* TaV5Si2 [P-4m2]: DFT (PBEsol) mean atomic volume 13.2 Å^3/atom
* TbAgCr2O8 [I-4m2]: DFT (r2SCAN) mean atomic volume 13.4 Å^3/atom
* Nb18Sb11Te31 [P3m1]: r2SCAN+rVV10 mean atomic volume 25.8 Å^3/atom
* In2Al5As4Sb3 [R3m]: DFT (PBEsol) mean atomic volume 26.9 Å^3/atom
* Rb2Co(SeO4)2·6H2O Tutton's salt: r2SCAN+U mean atomic volume 11.6 Å^3/atom [experimental value: volume 11.69 Å³/atom (293 K, diffraction)]
* Sc3HfC3 [I4_132]: r2SCAN+rVV10 mean atomic volume 14.7 Å^3/atom
* YZr2Al4 [I4/mmm]: SOGGA mean atomic volume 19.9 Å^3/atom
* Ta7W [C2/m]: DFT (r2SCAN) mean atomic volume 17.8 Å^3/atom
* RhPt3 [Pm-3m], ε_biax = +1.2% in the (001) plane: DFT (PBEsol) mean atomic volume 14.8 Å^3/atom
* Cu3Se2 [R32]: PET-OMAD-S (machine-learned potential) mean atomic volume 16.1 Å^3/atom [experimental value: Cu3Se2 (P-421m): volume 17.56 Å³/atom (diffraction)]
* ThCr2Si2-type LaCo2Si2 [I4/mmm]: DFT (PBEsol) mean atomic volume 15.6 Å^3/atom [experimental value: volume 16.27 Å³/atom (diffraction)]
* YbSc2Bi [Cmcm]: r2SCAN+rVV10 mean atomic volume 26.9 Å^3/atom
* La (lanthanum) [Fm-3m]: DFT (PBEsol) mean atomic volume 34.5 Å^3/atom [experimental value: La (P63/mmc): volume 37.42 Å³/atom (diffraction)]
* Cs2MgCrS4 [Fddd]: r2SCAN+rVV10 mean atomic volume 30.7 Å^3/atom
* Na2CdIrCl8 [P2/m]: r2SCAN+rVV10 mean atomic volume 23.9 Å^3/atom
* CsMnZrSe3 [Cmcm]: r2SCAN+rVV10 mean atomic volume 27.4 Å^3/atom